DFT results

When Pt3Ta2S8 (space group Pbam) is calculated with DFT (r2SCAN), the shear modulus G is 25 GPa and the Young modulus is 60 GPa.
When Cd3AuCa4 (space group P4/mmm) is calculated with DFT (r2SCAN), the shear modulus G is 20 GPa and the Young modulus is 52 GPa.
We ran r²SCAN+rVV10 on Bi4Au2YLa (space group P4mm) and found that its shear modulus G is 23.4 GPa, its Young modulus is 63.1 GPa, its Poisson coefficient is 0.35, its D_calc is 11.4 g/cm^3, its B is 69.0 GPa and its universal elastic anisotropy (AU) is 0.31.
When RbNdSe2 (space group R-3m) is calculated with r²SCAN+rVV10, the shear modulus G is 23.7 GPa, the Young modulus is 59.1 GPa, the Poisson coefficient is 0.25, the D_calc is 5.00 g/cm^3, the B is 38.7 GPa and the universal elastic anisotropy (AU) is 0.74.
We ran DFT (r2SCAN) on LaMg2InGe (space group I4mm) and found that its shear modulus G is 32.5 GPa, its Young modulus is 81.8 GPa, its Poisson coefficient is 0.26, its D_calc is 5.10 g/cm^3, its B is 56.8 GPa and its universal elastic anisotropy (AU) is 0.25.
When IrLa2O6 (space group P2_12_12_1) is calculated with DFT (r2SCAN), the shear modulus G is 44 GPa and the Young modulus is 118 GPa.
We ran r²SCAN+U+rVV10 on N2H7VO5P (space group P2_1) and found that its shear modulus G is 21.7 GPa, its Young modulus is 56.2 GPa, its Poisson coefficient is 0.30, its D_calc is 2.40 g/cm^3, its B is 45.6 GPa and its universal elastic anisotropy (AU) is 0.97.
We ran DFT (r2SCAN) on Au2YLa2 (space group P4/mbm) and found that its shear modulus G is 16.3 GPa, its Young modulus is 45.2 GPa, its Poisson coefficient is 0.38, its D_calc is 8.95 g/cm^3, its B is 64.8 GPa and its universal elastic anisotropy (AU) is 1.0.
We ran DFT (r2SCAN) on Sc6MgSe8 (space group Fm-3m) and found that its shear modulus G is 50.1 GPa, its Young modulus is 124 GPa, its Poisson coefficient is 0.23, its D_calc is 4.77 g/cm^3, its B is 77.8 GPa and its universal elastic anisotropy (AU) is 0.59.
When CuNbSi2 (space group P4/nmm) is calculated with DFT (r2SCAN), the shear modulus G is 115 GPa, the Young modulus is 283 GPa, the Poisson coefficient is 0.23, the D_calc is 6.32 g/cm^3, the B is 172 GPa and the universal elastic anisotropy (AU) is 0.19.
When CaIr2Si2 (space group P4/nmm) is calculated with DFT (r2SCAN), the shear modulus G is 55.6 GPa, the Young modulus is 150 GPa, the Poisson coefficient is 0.35, the D_calc is 9.54 g/cm^3, the B is 165 GPa and the universal elastic anisotropy (AU) is 0.18.
We ran DFT (r2SCAN) on GaCu4Y2Ge3 (space group P-4m2) and found that its shear modulus G is 50.5 GPa, its Young modulus is 131 GPa, its Poisson coefficient is 0.30, its D_calc is 7.18 g/cm^3, its B is 109 GPa and its universal elastic anisotropy (AU) is 0.61.
When ZnCaGe (space group P-6m2) is calculated with DFT (r2SCAN), the shear modulus G is 41.2 GPa, the Young modulus is 99.3 GPa, the Poisson coefficient is 0.21, the D_calc is 4.52 g/cm^3, the B is 52.7 GPa and the universal elastic anisotropy (AU) is 0.79.
When Ga2CrMo5 (space group P-4m2) is calculated with DFT (r2SCAN), the shear modulus G is 121 GPa, the Young modulus is 306 GPa, the Poisson coefficient is 0.26, the D_calc is 9.48 g/cm^3, the B is 217 GPa and the universal elastic anisotropy (AU) is 0.16.
We ran r²SCAN+rVV10 on VRb3S4 (space group Pnma) and found that its shear modulus G is 9.2 GPa, its Young modulus is 24.1 GPa, its Poisson coefficient is 0.31, its D_calc is 3.04 g/cm^3, its B is 21.3 GPa and its universal elastic anisotropy (AU) is 0.15.
We ran DFT (r2SCAN) on Pt7Sr3Si2 (space group R-3m) and found that its shear modulus G is 55.2 GPa, its Young modulus is 145 GPa, its Poisson coefficient is 0.31, its D_calc is 12.3 g/cm^3, its B is 126 GPa and its universal elastic anisotropy (AU) is 0.28.
When AsTe (space group Fm-3m) is calculated with DFT (r2SCAN), the shear modulus G is 24 GPa and the Young modulus is 65 GPa.
When A15 Nb3Pt (space group Pm-3n) is calculated with DFT (PBEsol), the shear modulus G is 88 GPa and the Young modulus is 234 GPa.
When clinocervantite (antimony tetroxide) is calculated with DFT (r2SCAN), the shear modulus G is 74.7 GPa, the Young modulus is 180 GPa, the Poisson coefficient is 0.21, the D_calc is 6.61 g/cm^3, the B is 94.9 GPa and the universal elastic anisotropy (AU) is 1.1. Experiment gives SbO2 (C2/c) a bulk modulus of 105 GPa (powder, 296 K, synchrotron XRD in a diamond anvil cell). Experiment gives SbO2 (phase not stated) a density of 6.64 g/cm³ (artificial, from specific gravity).
When lithium permanganate (space group Cmcm) is calculated with DFT (r2SCAN), the shear modulus G is 23.0 GPa, the Young modulus is 55.8 GPa, the Poisson coefficient is 0.21, the D_calc is 2.93 g/cm^3, the B is 29.7 GPa and the universal elastic anisotropy (AU) is 0.54.
We ran r²SCAN+rVV10 on Ta2Te3 (space group C2/m) and found that its shear modulus G is 26.0 GPa, its Young modulus is 64.9 GPa, its Poisson coefficient is 0.25, its D_calc is 9.34 g/cm^3, its B is 34.8 GPa and its universal elastic anisotropy (AU) is 5.9.
We ran DFT (r2SCAN) on RuMoP (space group Pnma) and found that its shear modulus G is 124 GPa and its Young modulus is 324 GPa.
When L21 TiRu2Ge is calculated with DFT (r2SCAN), the shear modulus G is 133 GPa and the Young modulus is 339 GPa.
We ran r²SCAN+rVV10 on C12H17FN2O3 (space group P-1) and found that its shear modulus G is 5.5 GPa, its Young modulus is 14.5 GPa, its Poisson coefficient is 0.31, its D_calc is 1.44 g/cm^3, its B is 11.8 GPa and its universal elastic anisotropy (AU) is 2.5.